Simulation summary

orthorhombic Co2LaNi3 (Pmma) was studied in r²SCAN, where its bulk modulus equals 122 GPa. La3Ni4Sn2 (C2/m) was studied in r²SCAN, where its bulk modulus equals 82 GPa. Within GGA-PBEsol, orthorhombic BPt2 (Pnnm) is found to have a bulk modulus of 254 GPa. cubic AgInMgPt (F-43m) was studied in r²SCAN, where its bulk modulus equals 116 GPa. Within PET-OMAD-S (machine-learned potential), rhombohedral PbSSeZn (R3m) (remark: doubtful: the cell is unstable against strain in DFT) is found to have a bulk modulus of 66 GPa. trigonal AlLaSi2 (P3m1) was studied in r²SCAN, where its bulk modulus equals 77 GPa. MgPt7Sb2P2 (I4/mmm) was studied in r²SCAN, where its bulk modulus equals 155 GPa. Within r²SCAN, orthorhombic PtRhW (Imm2) is found to have a bulk modulus of 312 GPa. Within r²SCAN, tetragonal AgCu2Sc2 (I4/mmm) is found to have a bulk modulus of 100 GPa. triclinic C6H12Cl4N2O2Sn (P-1) was studied in r2SCAN+rVV10, where its bulk modulus equals 12 GPa. Within r2SCAN+D3(BJ), β-HgS (F-43m) is found to have a bulk modulus of 61 GPa. As measured, HgS (cinnabar, P3121) has a bulk modulus of 19.4 GPa (powder, compressibility data). Within r2SCAN+rVV10, Cd4BeTe5 (Imm2) is found to have a bulk modulus of 45 GPa. cubic CuMgScSn (F-43m) was studied in SOGGA11, where its bulk modulus equals 62 GPa. Within SevenNet-0+D3(BJ) (machine-learned potential), tetragonal Hg2S4Si (I-42m) is found to have a bulk modulus of 31 GPa. orthorhombic GaS2Sc3 (Immm) was studied in r²SCAN, where its bulk modulus equals 91 GPa. rhombohedral Au2CuZn4 (R-3m) was studied in r²SCAN, where its bulk modulus equals 115 GPa. Within r²SCAN, tetragonal Ca2In8Pt (P4/mmm) is found to have a bulk modulus of 54 GPa. Ga4In2PSb5 (P3m1) was studied in MACE-MPA-0 (machine-learned potential), where its bulk modulus equals 47 GPa. Within r²SCAN, orthorhombic O3ScSr2 (Immm) is found to have a bulk modulus of 114 GPa. Within r²SCAN, rhombohedral IrTi3Zr2 (R-3m) is found to have a bulk modulus of 142 GPa. Nd2PdGa12 (P4/nbm) was studied in r²SCAN, where its bulk modulus equals 80 GPa. cubic GeNi7 (Fm-3m) was studied in r²SCAN, where its bulk modulus equals 208 GPa. Within r²SCAN, orthorhombic Al2BaO4 (Pnma) is found to have a bulk modulus of 132 GPa. cubic AlCo2Ge (Fm-3m) was studied in r²SCAN, where its bulk modulus equals 197 GPa.